Simulation summary

When UTiCl6 (space group C2/m) is calculated with hybrid DFT (HSE06), the theoretical band gap is 0.96 eV.
When K3Hg2PaSe6 (space group C2/m) is calculated with r2SCAN+rVV10, the theoretical band gap is 1.72 eV.
We ran vdW-DF-cx on scandium orthoaluminate (space group Pmc21) and found that its theoretical band gap is 3.68 eV.
We ran SCAN+rVV10 on CoSb2-type iridium dinitride (+2.4% uniaxial strain along [010]) and found that its theoretical band gap is 0.58 eV.
We ran optB86b-vdW on InAlP2 (space group I-42d) and found that its theoretical band gap is 1.71 eV. In experiments on Al0.5In0.5P (alloy, F-43m), the smallest direct gap is 2.69 eV (film, 5 K).
When Ti2Fe4AlSiH (space group Pmmm) is calculated with DFT (r2SCAN), the theoretical band gap is 0.00 eV.
When CdTa2O6 (space group C2/m) is calculated with hybrid DFT (HSE06), the theoretical band gap is 5.45 eV.
When Ag5Al4 (space group I4/mmm) is calculated with DFT (r2SCAN), the theoretical band gap is 0.00 eV.
We ran DD-RSH-CAM on germanium carbide (space group P42/mnm) and found that its theoretical band gap is 3.16 eV.
When Pb2CdSe3 (space group Immm) is calculated with TASK, the theoretical band gap is 1.10 eV.
When Pd6AgSn (space group P4/mmm) is calculated with DFT (r2SCAN), the theoretical band gap is 0.00 eV.
When V3Se2 (space group I4/mmm) (on the lattice of V3Te2) is calculated with HSE06+D3(BJ), the theoretical band gap is 0.00 eV.
We ran DFT (r2SCAN) on Ba2PdInO6 (space group Fm-3m) and found that its theoretical band gap is 0.00 eV.
We ran hybrid DFT (HSE06) on CsBaVSe4 (space group P21/m) and found that its theoretical band gap is 1.90 eV.
We ran HSE12 on Rb2KCu3Bi2 (space group R-3m) (on the lattice of Rb2KCu3Sb2) and found that its theoretical band gap is 1.89 eV.
We ran hybrid DFT (HSE06) on Tl5Se2Br (space group I4/mcm) and found that its theoretical band gap is 0.52 eV.
When TlHgIF2 (space group P21/m) is calculated with hybrid DFT (HSE06), the theoretical band gap is 2.22 eV.
When Ti2S3 (space group Cc) is calculated with hybrid DFT (HSE06), the theoretical band gap is 0.00 eV.
When MgCd3Hg2Te6 (space group P3m1) is calculated with r2SCAN+D3(BJ)-ATM+SOC, the theoretical band gap is 0.28 eV.
When K3PuO4(OH)2·2H2O (space group P21/c) is calculated with hybrid DFT (HSE06), the theoretical band gap is 3.69 eV.
When Na2InYI6 (space group R3) (on the lattice of Na2InBiI6) is calculated with hybrid DFT (HSE06), the theoretical band gap is 3.45 eV.
When Hf7W6O30 (space group P3) is calculated with hybrid DFT (HSE06), the theoretical band gap is 0.00 eV.
When Zr2MoAu (space group P4/mmm) is calculated with DFT (r2SCAN), the theoretical band gap is 0.00 eV.
We ran hybrid DFT (HSE06) on NaSCN (space group Pnma) and found that its theoretical band gap is 5.30 eV.